DFT results

Crystal, Space group, Case, Functional, Remark, Result, expt.
Rb₂GeS₃, C2/m, "missing sulfur atom, Wyckoff position 4i (0.39, 0, 0.59)", DFT-HSE06, further charges may be stable, E(2+/+) - E_VBM 0.54 eV; E_CBM - E(2+/+) 2.85 eV; E(+/0) - E_VBM 1.05 eV; E_CBM - E(+/0) 2.34 eV, -
Sr₂NbSnO₆ (strontium niobium tin oxide), I4/m, -, PBEsol+U, -, V/N 13.7 Å3/atom, -
Cu₆Zn₃Sn₃Se₄S₈, Cm, -, DFT-r2SCAN, -, dE_g/dP 35.9 meV/GPa; calculated volume deformation potential of the band gap aV -2.60 eV; calculated derivative of the smallest direct gap with respect to ln V -2.60 eV; bulk modulus −V(∂P/∂V) 72.6 GPa, -
triclinic copper tungstate, -, -1.2% biaxial strain parallel to (001), PET-OMat-S (machine-learned potential), -, V/N 11.7 Å3/atom, unstrained CuWO4 (P-1): volume = 11.10 Å³/atom (diffraction)
TiFeSn intermetallic, Pnma, -, DFT-r2SCAN, -, electronic DOS at the Fermi energy 0.40 per eV per atom, -
stannite-type CZTSe, -, CB electrons, HSE06 + SOC, -, "max. power factor/τ (Seebeck magnitude ≥ 100 μV/K, T = 300 K) 1.1 ×10¹⁰ W/(m K² s); max. power factor/τ (Seebeck magnitude ≥ 100 μV/K, T = 600 K) 5.4 ×10¹⁰ W/(m K² s); max. power factor/τ (Seebeck magnitude ≥ 100 μV/K, T = 900 K) 21 ×10¹⁰ W/(m K² s)", -
CuTaF6, R-3, electrons, r2SCAN + SOC, "The undoped crystal's own electrons and holes change the coefficient by 10 μV/K or more up to 10¹⁹ per cm³ at 900 K, and the second set's often at heavier doping and lower temperature too. Those values, of which some even have their sign reversed, hang on the gap, and on giving electrons and holes the same relaxation time. r2SCAN usually makes a gap too narrow. HSE06 gives these bands a gap of 2.69 eV; The electrons are so heavy that they may hop rather than move in bands, which the calculation assumes", maximum power factor divided by relaxation time at room temperature 13 ×10¹⁰ W/(m K² s); maximum power factor divided by relaxation time at 600 K 12 ×10¹⁰ W/(m K² s); maximum power factor divided by relaxation time at 900 K 9.3 ×10¹⁰ W/(m K² s), -
Cs₃AsTe₃, C2/m, -, r2SCAN+rVV10 shifted to the HSE06 gap, -, principal refractive index at 589 nm (axis inclined 33° to c) 2.26; refractive index at 589 nm for light polarized along b 2.59; principal refractive index at 589 nm (38° from a) 2.84, -